Computed values

Within HSE06, tetragonal ScV2Al4 in I4/mmm is found to have a mean atomic volume of 15.8 Å3/atom. Within r2SCAN+U+rVV10, monoclinic MgMnBr4 in P2/m is found to have a mean atomic volume of 26.7 Å3/atom. Within r2SCAN, orthorhombic La5YGa6 in Cmmm is found to have a mean atomic volume of 26.1 Å3/atom. orthorhombic cesium lead bromide was studied in PBE, where its mean atomic volume equals 41.9 Å3/atom. Measurements on it find a volume of 39.66 Å³/atom (293 K, diffraction). Within PBEsol, orthorhombic Cs2AuF in Cmcm is found to have a mean atomic volume of 32.9 Å3/atom. 6R-tantalum diselenide (P = 1.5 GPa) was studied in r2SCAN+D3(BJ), where its mean atomic volume equals 21.2 Å3/atom. In the lab, TaSe2 (P63/mmc) at ambient pressure shows a volume of 21.67 Å³/atom (diffraction). Within r2SCAN+D3(BJ)-ATM, monoclinic Sr3CaSn2O8 in Pm is found to have a mean atomic volume of 14.3 Å3/atom. orthorhombic Ni3InSn2 in Cmmm was studied in PET-OMat-S (machine-learned potential), where its mean atomic volume equals 17.5 Å3/atom.